First-principles data

Formula	Symmetry	System	Theory	Remark	Result	experimental value
Zr3Nb	Cmcm	-	r2SCAN	-	DOS at the Fermi level 1.09 per eV per atom	-
In8As7P	F-43m	C on As's site, site 4a at 0 0 0	HSE06	-	ε(0/−1) − Ev 0.03 eV; Ec − ε(0/−1) 0.51 eV	-
Fe7Ge3	C2/m	-	r2SCAN	-	Fe 3d projected DOS at the Fermi level (states/eV per Fe atom) 0.54; Ge 4s projected DOS at the Fermi level (states/eV per Ge atom) 0.049; Ge 4p projected DOS at the Fermi level (states/eV per Ge atom) 0.26	-
TiNiGa	I4mm	-	HSE06	-	atomic volume 13.6 Å³ per atom	TiNiGa (P-62m): volume = 14.08 Å³/atom (diffraction)
Ca2AuZn4Ge3	P-4m2	-	r2SCAN	-	Im ε_inter at ħω = 0.5 eV 27; Im ε_inter at ħω = 0.75 eV 17; Im ε_inter at ħω = 1 eV 22; Im ε_inter at ħω = 1.25 eV 14; Im ε_inter at ħω = 1.5 eV 17; Im ε_inter at ħω = 2 eV 16	-
ZrMoS2Te2	P-6m2	-	rVV10	-	second-order elastic constant C13 17.76 GPa; second-order elastic constant C33 43.99 GPa; second-order elastic constant C44 7.65 GPa; largest single-site spin moment (m_max) 0.063 μ_B; ν (Hill average) 0.309	-
cubic CaF2 (110) on an orthorhombic YFeO3 (001) substrate, lattice match 2	-	-	r2SCAN+rVV10 with HSE06 band edges	-	valence-band offset (CaF2 minus YFeO3) -3.84 eV; conduction-band offset (CaF2 minus YFeO3) 2.02 eV	-
cubic perovskite CsHgF3	Pm-3m	-	r2SCAN	without LO-TO splitting	highest optical phonon frequency at Γ 353 1/cm	-